{"compound": "ZrYNaS4", "space_group": "P2/m, No. 10", "method": "r2SCAN", "theoretical density [g/cm^3]": 3.25, "decomposition energy (negative if stable) [meV/atom]": 45, "atomisation energy per atom [eV per atom]": 5.19}
{"compound": "MgTe", "space_group": "F-43m, No. 216", "method": "PBE+D3(BJ)", "atomic volume [Å³/atom]": 32.9, "experimental value": "MgTe (P63mc): volume = 32.42 Å³/atom (diffraction)"}
{"compound": "β-Pd3Mg", "space_group": "Pm-3m, No. 221", "method": "LDA+SOC", "atomic volume [Å³/atom]": 14.5}
{"compound": "VO2", "space_group": "Pbcn", "method": "r2SCAN", "maximum magnetic moment on an individual atom [μ_B]": 0.87, "magnetic polarization J [T]": 0.40, "absolute spin polarisation at the Fermi level [%]": 100, "energy of the lowest non-ferromagnetic order relative to the ferromagnetic state [meV per magnetic atom]": 11}
{"compound": "NaN3", "space_group": "R-3m", "method": "PBEsol", "a-axis lattice constant [Å]": 3.637, "c-axis lattice parameter [Å]": 15.26, "theoretical density [g/cm^3]": 1.853, "mean nearest-neighbour distance [Å]": 1.513, "d_min(N–first shell) [Å]": 1.183, "maximum first-shell bond length around nitrogen [Å]": 1.183, "experimental value": "a = 3.646, c = 15.223 Å (diffraction), density = 1.846 g/cm³ (F5_1, trigonal)"}
{"compound": "Ru2YP2", "space_group": "I4/mmm, No. 139", "method": "PBEsol", "density of states N(E) averaged over approximately EF ± 0.2 eV [states/eV per atom]": 0.370, "isotropic shear modulus μ (Hill approximation) [GPa]": 108.7, "VRH-averaged elastic modulus E [GPa]": 272.0, "elastic constant C11 [GPa]": 349.6, "elastic constant C12 [GPa]": 135.6, "elastic constant C13 [GPa]": 102.5}
{"compound": "zircon-type VLuO4", "space_group": "I4_1/amd, No. 141", "method": "PBEsol", "bulk modulus K [GPa]": 147, "experimental value": "bulk modulus = 147 GPa (powder, high-pressure X-ray diffraction in methanol-ethanol)"}
{"compound": "ZnLuCsS3", "space_group": "Cmcm, No. 63", "method": "HSE06", "calculated minimum vertical gap between the valence and conduction bands [eV]": 3.79}
{"compound": "PtP", "space_group": "P6_3/mmc, No. 194", "method": "PBE", "atomic volume [Å³/atom]": 16.1}
{"compound": "KLiSiF6", "space_group": "P63mc", "method": "r2SCAN0", "atomic volume [Å³/atom]": 12.9}
{"compound": "ordered Cd0.5Hg0.5Te", "space_group": "P3m1, No. 156", "method": "PBEsol", "bulk modulus K [GPa]": 41}
{"compound": "Hf2N2S(01-12) surface", "space_group": "P-3m1, No. 164", "method": "r2SCAN+rVV10", "surface energy [J m-2]": 1.47}
{"compound": "Li3CoF6", "space_group": "Pna21", "method": "harmonic phonons (r2SCAN+U, with PBEsol+U's Born charges)", "lowest q = 0 optical phonon wavenumber at the r2SCAN+U level (negative for an unstable mode) [cm⁻¹]": 74, "ω_max(Γ) (r2SCAN+U, no LO-TO splitting) [cm⁻¹]": 620, "minimum phonon frequency over cell-doubling q-points calculated with r2SCAN+U (negative values indicate imaginary modes) [cm⁻¹]": 49, "largest imaginary phonon frequency (r2SCAN+U, reported as negative, 0 if none) [cm⁻¹]": 0, "maximum phonon frequency ω_max calculated with r²SCAN+U [cm⁻¹]": 637, "mean phonon wavenumber at the r²SCAN+U level [cm⁻¹]": 310}
{"compound": "SnCaLi2S4", "space_group": "I-42m, No. 121", "method": "r2SCAN", "enthalpy of formation [eV per atom]": -1.37}
{"compound": "InTe", "space_group": "Fm-3m", "method": "PBEsol", "density of states N(E) averaged over approximately EF ± 0.2 eV [states/eV per atom]": 0.452, "⟨vF⟩ [10⁵ m/s]": 10.26, "ħω_p (directional average) [eV]": 6.881, "(ρλ)_avg over directions [10⁻¹⁶ Ω m²]": 11.65}
{"compound": "AlCu2Pt", "space_group": "Fm-3m, No. 225", "method": "PBEsol", "density of states N(E) averaged over approximately EF ± 0.2 eV [states/eV per atom]": 0.319, "⟨vF⟩ [10⁵ m/s]": 10.23, "ħω_p (directional average) [eV]": 8.266, "(ρλ)_avg over directions [10⁻¹⁶ Ω m²]": 7.415}
{"compound": "ZrLi2F6", "space_group": "C2/c, No. 15", "method": "r2SCAN", "shear modulus [GPa]": 39, "modulus of elasticity in tension [GPa]": 100}
{"compound": "WY2O6", "space_group": "C2/m, No. 12", "method": "r2SCAN", "magnetic moment [μB/atom]": 0.00}
{"compound": "CdKP", "space_group": "P6_3/mmc, No. 194", "system": "start: r²SCAN", "method": "G₀W₀@r2SCAN", "smallest direct quasiparticle gap from G0W0 on top of r2SCAN [eV]": 1.11, "lowest direct bandgap relative to the fundamental bandgap (one-shot GW from r2SCAN) [eV]": 0.00}
{"compound": "ordered Sn0.25Si0.25Ge0.5O2", "space_group": "P2/m, No. 10", "system": "shear strain of +1.12% between the [001] and [010] directions", "method": "PBEsol+D3(BJ)", "remark": "doubtful: the differences between the cells may be largely numerical noise or rounding", "orientationally averaged effective hole mass (harmonic average) [mₑ]": 1.439}
{"compound": "defect chalcopyrite Al2HgS4", "method": "PBEsol", "lowest optical-branch frequency at the BZ center (negative for an imaginary mode) [cm⁻¹]": 65.66, "mean phonon thermal conductivity κph at a temperature of 300 K [W m⁻¹ K⁻¹]": 3.278, "κL perpendicular to c at room temperature [W m⁻¹ K⁻¹]": 3.231, "lattice thermal conductivity κL along c at room temperature [W m⁻¹ K⁻¹]": 3.370, "isotopically pure lattice thermal conductivity κ_pure at room temperature, averaged over x, y and z [W m⁻¹ K⁻¹]": 3.292}
{"compound": "AlGaO3", "space_group": "R3m, No. 160", "system": "biaxial ε∥ = +0.5%, (0001) plane", "method": "PET-OMat-S+D3(BJ) (machine-learned potential)", "elastic strain energy [meV/atom]": 0.485, "average in-plane stress (tensile positive) [GPa]": 1.462}
{"compound": "sinhalite (AlMgBO4)", "method": "a hybrid's calculation of manganese's light (HSE06 ΔSCF on r2SCAN+U's structure, scaled to measurement)", "photon energy of Mn(II) emission [eV]": 1.84}
{"compound": "ZrInS2", "space_group": "R3m, No. 160", "method": "r2SCAN, for the best-conducting or the mean polarisation", "ħω_p of the lowest plasmon (most conductive polarisation or polarisation average) [eV]": 1.89}